{"compound": "alpha-strontium disilicide", "system": "temperature: 300", "observed": "thermal conductivity 5.1 W/(m K) (polycrystal, 295 K, less the electrons' part, heat-pulse method)", "method": "Boltzmann equation in r2SCAN", "remark": "without scattering by electrons", "mean lattice thermal conductivity at 300 K by the Boltzmann equation in r2SCAN [W/(m K)]": 3.09, "lattice thermal conductivity in its worst direction at 300 K by the Boltzmann equation in r2SCAN [W/(m K)]": 3.09, "ratio of the best direction's lattice thermal conductivity to the worst's at 300 K by the Boltzmann equation in r2SCAN": 1.00}
{"compound": "RaIn4Se7", "space_group": "Pmn21", "system": "temperature: 300", "method": "Boltzmann equation in r2SCAN", "mean lattice thermal conductivity at 300 K by the Boltzmann equation in r2SCAN [W/(m K)]": 0.39, "lattice thermal conductivity in its worst direction at 300 K by the Boltzmann equation in r2SCAN [W/(m K)]": 0.31, "ratio of the best direction's lattice thermal conductivity to the worst's at 300 K by the Boltzmann equation in r2SCAN": 1.41, "mean width of the phonons, as a share of their frequency, in r2SCAN at 300 K [%]": 3.7, "share of the lattice thermal conductivity that is tunnelling between modes in r2SCAN at 300 K [%]": 32}
{"compound": "chalcopyrite cadmium silicon diarsenide", "system": "temperature: 300, grain: 50", "method": "Boltzmann equation in r2SCAN", "mean lattice thermal conductivity at 300 K by the Boltzmann equation in r2SCAN [W/(m K)]": 7.68, "lattice thermal conductivity in its worst direction at 300 K by the Boltzmann equation in r2SCAN [W/(m K)]": 7.11, "ratio of the best direction's lattice thermal conductivity to the worst's at 300 K by the Boltzmann equation in r2SCAN": 1.12, "mean width of the phonons, as a share of their frequency, at 300 K by the Boltzmann equation in r2SCAN [%]": 0.99, "share of the lattice thermal conductivity that is tunnelling between modes at 300 K by the Boltzmann equation in r2SCAN [%]": 1.52, "mean lattice thermal conductivity in r2SCAN at 300 K in grains of 50 nm [W/(m K)]": 2.4}
{"compound": "orthorhombic BaBi₄Ti₂Sn₂O₁₅", "space_group": "Cmc2₁", "system": "temperature: 300", "method": "Boltzmann equation in r2SCAN", "mean lattice thermal conductivity at 300 K by the Boltzmann equation in r2SCAN [W/(m K)]": 1.36, "mean width of the phonons, as a share of their frequency, in r2SCAN at 300 K [%]": 4.9, "share of the lattice thermal conductivity that is tunnelling between modes in r2SCAN at 300 K [%]": 48}